Computed values

BaBS3 (P21/c) was studied in DFT-r2SCAN, where its calculated minimum direct band gap equals 2.79 eV. BC8 Si (ε_biax = -1.6% in the (001) plane) was studied in B1WC, where its cell volume per atom equals 17 Å3/atom. In the lab, unstrained Si (Ia-3) shows a volume of 18.26 Å³/atom (diffraction). Within DFT-r2SCAN, YCu2O4 (yttrium copper oxide) (No. 88) is found to have an electron density-of-states effective mass of 1.6 m_0, a conduction band effective density of states N_c at room temperature of 5e+19 cm^-3, an energy difference from the first conduction band to the next with the same spin of 0.49 eV, a m_h* of 5.3 m_0, a m_dh* of 7.7 m_0 and an effective density of states in the valence band at room temperature of 5.3e+20 cm^-3. MnGaTaO6 (manganese gallium tantalum oxide) (No. 102) was studied in r2SCAN+U, where its calculated band gap equals 1.4 eV. Within r2SCAN+rVV10 with HSE06 band edges, a film of Nb3Pt(110) on LaSb5O12(10-14) (remark: this method failed a lab check: a barrier's change between two metals on one substrate) is found to have an n-SBH of 1.44 eV and a p-SBH of 3.26 eV. Within r2SCAN+rVV10, amorphous (HfO2)0.64(SiO2)0.3(TiO2)0.06 (remark: a learned potential made the glass; this method failed its lab check; its conductivities tend to be low) is found to have a diffuson thermal conductivity (Allen-Feldman) at room temperature of 0.664 W m-1 K-1 and a thermal diffusivity κ/(ρc) at room temperature of 0.290 mm²/s. La3CTe2 (No. 15) was studied in DFT-HSE06, where its calculated E_g (with SOC) equals 0.00 eV. intermetallic MgTiZn4 (No. 47) was studied in DFT-r2SCAN (remark: metallic, and in good metals electrons carry most of the heat), where its B/G equals 1.60, its longitudinal speed of sound equals 5.22 km/s, its shear sound velocity equals 3.05 km/s, its mean sound speed equals 3.38 km/s, its Debye temperature T_D equals 403 K and its minimal lattice thermal conductivity (k_min) equals 1.0 W m-1 K-1. intermetallic K2InGaSn4 (No. 9) (temperature: 600, bands: hse06, carriers: holes, doping: 19) was studied in strained cells' levels (r2SCAN, without spin-orbit coupling), where its hole deformation potential equals 2.7 eV. Within r2SCAN+rVV10, K8As2Se (No. 71) is found to have an energy above hull (E_hull) of 14 meV/atom, a cohesive energy (E_coh) of 2.15 eV per atom and a density of 2.44 g/cm³. Within DFT-r2SCAN, Y2MgRh4As3 (yttrium magnesium rhodium arsenide) (No. 115) is found to have an imaginary dielectric function ε_2 (interband only) at 0.5 eV of 54, an imaginary dielectric function ε_2 (interband only) at 0.75 eV of 40, an imaginary dielectric function ε_2 (interband only) at 1 eV of 33, an imaginary dielectric function ε_2 (interband only) at 1.25 eV of 27, an imaginary dielectric function ε_2 (interband only) at 1.5 eV of 18 and an imaginary dielectric function ε_2 (interband only) at 2 eV of 14. Within DFT-r2SCAN, Pd6AlSb2 (P-62m) is found to have an imaginary dielectric function ε_2 (interband only) at 3 eV of 11 and an imaginary dielectric function ε_2 (interband only) at 5 eV of 7.0.